Simulation summary

Formula & Space group & System & measured & Theory & Remark & Result \\
\hline
RTA (RbTiO(AsO₄)) & - & - & volume = 14.89 Å³/atom (295 K, diffraction) & r2SCAN & - & volume per atom 14.9 A^3/atom \\
tetragonal SrZn₂Sn₂ & P4/nmm, No. 129 & - & - & r2SCAN & - & main component Vzz of the EFG tensor at Sr 1.97 ×10²¹ V/m²; ηQ(Sr) 0.00; modulus of the strontium nuclear quadrupole coupling e²Qq/h 14.5 MHz; highest zero-field quadrupole resonance frequency of the Sr nuclei 2.42 MHz \\
cubic ordered Ga₀.₈₇₅Al₀.₁₂₅As & F-43m, No. 216 & As-on-Al antisite (As_{Al}), in the growth regime where the defect forms most readily & - & r2SCAN with HSE06 band edges & further charges may be stable & formation energy ΔEf with the Fermi level at the center of the bandgap 1.48 eV \\
trigonal BaIr₂O₆ & P-31m, No. 162 & (0001) face, terminated by half a layer of Ba, with 3 O beneath & - & r2SCAN & - & average surface stress (fxx + fyy)/2 (positive in tension) -0.5 N/m \\
trigonal YScIrO₆ & P-31c, No. 163 & - & - & r2SCAN & - & maximum sphere-projected spin moment 1.13 μB \\
tetragonal SrLaPd₄Si₄ & P4/mmm, No. 123 & - & - & r2SCAN & - & hyperbolic bandwidth 0.00 eV; interband ε2 averaged over 800–2500 nm 28 \\
GaNbO3 & R-3 & - & - & r2SCAN & - & volume per atom 16.6 A^3/atom \\
orthorhombic Cu₂HgGeTe₂S₂ & Fmm2, No. 42 & - & - & r2SCAN+SOC & The undoped crystal's own electrons and holes change the coefficient by 10 μV/K or more up to 10²⁰ per cm³ at 300 K, up to 10²⁰ at 600 K and up to 10²¹ at 900 K, and the second set's often at heavier doping and lower temperature too. Those values, of which some even have their sign reversed, hang on the overlap, and on giving electrons and holes the same relaxation time. r2SCAN can close a real gap. HSE06 gives these bands a gap of 0.40 eV & intrinsic σ/τ at room temperature 2.4 ×10¹⁸ per Ω m s; intrinsic σ/τ at 600 K 4.5 ×10¹⁸ per Ω m s; intrinsic σ/τ at 900 K 7.8 ×10¹⁸ per Ω m s \\
orthorhombic Sr₂PdGe & Amm2, No. 38 & - & - & PBEsol & without LO-TO splitting & highest phonon wavenumber at q = 0 (without LO–TO splitting) 215 cm^-1 \\
tetragonal FrAm₂Ta₃O₁₀ & P4/mmm, No. 123 & - & - & r2SCAN & - & calculated band gap 0.00 eV \\
monoclinic SrTi₂F₁₀ & C2/c, No. 15 & - & - & r2SCAN shifted to the HSE06 gap & - & long-wavelength index of refraction 1.62; clamped-ion dielectric permittivity ε(∞) 2.61; RI at 589 nm 1.64; double refraction at long wavelengths 0.035; refractive-index anisotropy at 589 nm 0.038; Abbe number (νd) 46 \\
HgCdBr4 & R-3m & - & - & HSE06 & - & calculated smallest direct band-gap energy Eg,dir 3.05 eV \\